Within r2SCAN meta-GGA, cristobalite-like BPO$_4$ (external pressure of 4 GPa) is found to have a lowest zone-centre optic mode frequency (negative when imaginary) of 261.2 cm⁻¹, an α$_V$/3 (300 K) of 5.638 ×10⁻⁶ K⁻¹, a mean Gruneisen parameter ⟨γ⟩ (300 K) of 0.577, a heat capacity at constant pressure (300 K) of 76.02 J/(mol K) and an entropy at 298.15 K of 58.260 J/(mol K). As measured, BPO4 (I-4) at ambient pressure has a linear thermal expansion coefficient of 9.4 10⁻⁶/K (powder, 298 to 1173 K, high-temperature X-ray diffraction).
La$_6$CO$_2$N$_2$ (C2/m, no. 12) was studied in r2SCAN meta-GGA, where its convex hull distance ΔE$_{hull}$ equals 39 meV/atom, its atomization energy per atom equals 5.97 eV per atom, its density of states at the Fermi level equals 0.38 per eV per atom, its Sommerfeld parameter γ from the bare DOS at E$_F$ equals 9.8 mJ/(mol K²) and its D$_{calc}$ equals 6.78 g/cc.